Simulation summary

r2SCAN meta-GGA predicts that CaScHf2N4 in Imma has an electrons per atom (filled shells, Sc 3d) of 1.5, a band centre from the Fermi level (filled shells, Sc 3d) of -3.74 eV, an electrons per atom (filled shells, Hf 5d) of 2.1, a band centre from the Fermi level (filled shells, Hf 5d) of -4.67 eV, an electrons per atom (filled shells, N 2p) of 4.3 and a band centre from the Fermi level (filled shells, N 2p) of -4.37 eV.
a learned potential predicts that amorphous Ta/Y-doped SiO2 (14 cation % Ta and 5 cation % Y) has a density of 2.994 g/cm³, a number density of 64.389 atoms/nm³ and a mean coordination of the cations of 4.244.
HSE06 + SOC predicts that electrons in Ba2YInO5 in Cmc21 has a Seebeck coefficient at 300 K (doping 1e+18 per cm³) of -376 μV/K, a Seebeck coefficient at 300 K (doping 1e+19 per cm³) of -188 μV/K and a Seebeck coefficient at 300 K (doping 1e+20 per cm³) of -58 μV/K.
DFT (PBEsol) gives NiNb5 in Cmmm ((001) biaxial strain, ε = +1%) a volume of 16.5 Å³/atom. Measurements on unstrained NiNb5 (Fd-3m) find a volume of 16.44 Å³/atom (diffraction).
DFT (PBEsol) predicts that ZnPd3Al2 in P4/mmm (using the Mg2Pd3Zn cell parameters) has a lowest optical phonon at the zone centre (negative if imaginary) of 70.89 cm⁻¹.
PET-OMAD-S (machine-learned potential) gives InAg5Ca in I-4m2 a shear modulus (Hill average) of 25.92 GPa, a Young's modulus (Hill average) of 70.08 GPa, an elastic constant C11 of 112.4 GPa, an elastic constant C12 of 66.64 GPa, an elastic constant C13 of 51.94 GPa and an elastic constant C33 of 143.4 GPa.
r²SCAN+rVV10 gives Al5AgPo8 in C2 a mean Bader basin volume (Ag) of 26.1 Å³, a mean Bader basin volume (Al) of 11.5 Å³ and a mean Bader basin volume (Po) of 48.9 Å³.
r2SCAN meta-GGA predicts that rock-salt scandium nitride has a bulk modulus of 213 GPa. Experiment gives ScN (Fm-3m) a bulk modulus of 221 GPa (powder, synchrotron XRD in a diamond anvil cell to 53.9 GPa).
r2SCAN meta-GGA predicts that Nb2CS MAX phase has a superconducting gap of 1.9 meV, a gap spread of 25 %, a London penetration depth of 55 nm, a coherence length of 31 nm, a Sommerfeld coefficient with phonon enhancement of 8.3 mJ/(K² mol of formula units) and a states of both spins at Fermi level of 0.46 per eV per atom.
r²SCAN+rVV10 predicts that C7H5BrClNO2 in P1 has an energy above hull of 318 meV/atom, a cohesive energy of 4.86 eV/atom and a density of 2.03 g/cm³.
r²SCAN shifted to the HSE06 gap + SOC predicts that BaAtF in P4/nmm has a refractive index at 589 nm (across c) of 2.11 and a refractive index at 589 nm (along c) of 2.08.
HSE06, as a correction to r²SCAN+rVV10 predicts that a (1 0 1)-oriented surface of CuLaBaTe3 in Pnma has a surface ionisation energy by HSE06 of 5.58 eV and a surface electron affinity by HSE06 at the most stable face of 4.22 eV.